NH4CoPO4·H2O (Pnma); r2SCAN+U+rVV10; largest spin moment within a sphere: 2.61 μB; best other order less best altermagnet: 0.0 meV per magnetic atom
TlAgScBr<sub>6</sub> (C2); r2SCAN+rVV10; largest spin moment within a sphere: 0.26 μB
Co<sub>2</sub>Nb<sub>9</sub>S<sub>6</sub> (P-62m); r²SCAN; largest spin moment within a sphere: 1.19 μB; best other order less best altermagnet: -109 meV per magnetic atom
WOF<sub>3</sub> (P2<sub>1</sub>2<sub>1</sub>2<sub>1</sub>); r2SCAN+U; largest spin moment within a sphere: 0.42 μB; mean spin splitting in the top 1 eV of filled states: 0.001 eV; mean spin splitting in the bottom 1 eV of empty states: 0.004 eV; best other order less best altermagnet: 1.6 meV per magnetic atom
RbCeRhS3 (P21/m); r2SCAN+rVV10; largest spin moment within a sphere: 0.33 μB
CaFe<sub>2</sub>Si<sub>2</sub>B (P4/mmm); r²SCAN; largest spin moment within a sphere: 1.76 μB
Fe<sub>2</sub>IrPt<sub>6</sub> (Fmmm); r²SCAN; largest spin moment within a sphere: 3.48 μB
RaFe2I8 (P-1); r2SCAN+U+rVV10; largest spin moment within a sphere: 3.83 μB
Ti<sub>12</sub>CoGa<sub>3</sub> (Pmm2); r²SCAN; largest spin moment within a sphere: 1.48 μB
K<sub>3</sub>Ag<sub>2</sub>ZnF<sub>9</sub> (C2/m); r²SCAN; largest spin moment within a sphere: 0.41 μB
Na2WCl6 (P21/c); r2SCAN+U+rVV10; largest spin moment within a sphere: 1.27 μB; best other order less best altermagnet: -1.1 meV per magnetic atom
Sr<sub>2</sub>FeO<sub>4</sub> (P2<sub>1</sub>/c); r2SCAN+U; largest spin moment within a sphere: 3.01 μB; best other order less best altermagnet: -9.0 meV per magnetic atom; vs lab value: Sr2FeO4 (I4/mmm): ordered moment = 2.65 μB (for Fe, 1.8 K, neutron powder diffraction)
Gd<sub>2</sub>Ni<sub>3</sub>Si<sub>5</sub> (Ibam); r²SCAN; largest spin moment within a sphere: 7.04 μB; best other order less best altermagnet: -2.3 meV per magnetic atom
Sr<sub>4</sub>Fe<sub>2</sub>WMoO<sub>12</sub> (P-1); r2SCAN+U; largest spin moment within a sphere: 3.88 μB
Fe<sub>2</sub>Pt<sub>2</sub>O<sub>7</sub> (Fd-3m); r2SCAN+U; largest spin moment within a sphere: 4.05 μB; mean spin splitting in the top 1 eV of filled states: 0.066 eV; mean spin splitting in the bottom 1 eV of empty states: 0.031 eV
Ti3Mn2Si3 (Cmcm); r²SCAN; largest spin moment within a sphere: 2.52 μB; best other order less best altermagnet: -56 meV per magnetic atom
VMnAs (P4/nmm); r²SCAN; largest spin moment within a sphere: 3.77 μB
Ca2FeCrO5 (Pnma); r2SCAN+U; largest spin moment within a sphere: 3.69 μB; mean spin splitting in the top 1 eV of filled states: 0.005 eV; mean spin splitting in the bottom 1 eV of empty states: 0.003 eV; best other order less best altermagnet: 6.3 meV per magnetic atom
Ba<sub>2</sub>Mn(OH)<sub>6</sub> (P2<sub>1</sub>/c); r2SCAN+U; largest spin moment within a sphere: 4.22 μB; mean spin splitting in the top 1 eV of filled states: 0.006 eV; mean spin splitting in the bottom 1 eV of empty states: 0.024 eV; best other order less best altermagnet: 0.3 meV per magnetic atom
VMnCoGe (F-43m); r²SCAN; largest spin moment within a sphere: 1.63 μB
LiYbW2O8 (P2/c); r²SCAN; largest spin moment within a sphere: 0.94 μB
FeZn (Pmma); r²SCAN; largest spin moment within a sphere: 2.72 μB
LaCuNb<sub>2</sub>O<sub>7</sub>Cl (P4/mmm); r2SCAN+U; largest spin moment within a sphere: 0.67 μB
MnCu<sub>4</sub>Sn (F-43m); r²SCAN; largest spin moment within a sphere: 4.25 μB; vs lab value: ordered moment = 4.7 μB (for Mn, at 22 K, by neutron diffraction)